First-principles data

formula	symmetry	system	expt.	method	remark	result
Co3(C4O4)2(OH)2	C2/m	-	-	r²SCAN	has imaginary modes; without LO-TO splitting	ω_max(Γ) 3806 cm⁻¹
WRu3	Pmm2	-	-	r²SCAN	-	DOS at EF 0.84 per eV per atom
ScPd5As	P4/mmm	-	-	MACE-MPA-0 (machine-learned potential)	-	lowest ω_opt(Γ) (< 0 if imaginary) 89.22 cm⁻¹
Ca3NbVO8	Cm	-	-	r²SCAN+D3(BJ)	doubtful	directional harmonic mean hole mass ⟨1/mh*⟩⁻¹ 2.537 mₑ
La6Te4SO	C2/m	-	-	r²SCAN	-	average nearest-neighbor distance around S (CN = 6) 2.958 angstrom; average nearest-neighbor distance around O (CN = 6) 2.729 angstrom
strontium phosphide	Ia-3	-	-	r²SCAN+rVV10	-	me* 0.29 mₑ
zinc oxide	P3m1	at 300 K	-	r²SCAN	-	frequency below which phonons contribute 50% of κL 73 cm⁻¹; frequency below which phonons contribute 90% of κL 162 cm⁻¹
BaTiSi3O9	P-6c2	-	density = 3.6 g/cm³ (298 K), bulk modulus = 117.9 GPa (benitoite, low-pressure hexagonal, single crystal, single-crystal X-ray diffraction compression)	r²SCAN	-	G 61.6 GPa; E 158 GPa; ν 0.28; theoretical density 3.66 g/cm^3; B 120 GPa; universal anisotropy index (5G_V/GR + KV/KR − 6) 0.03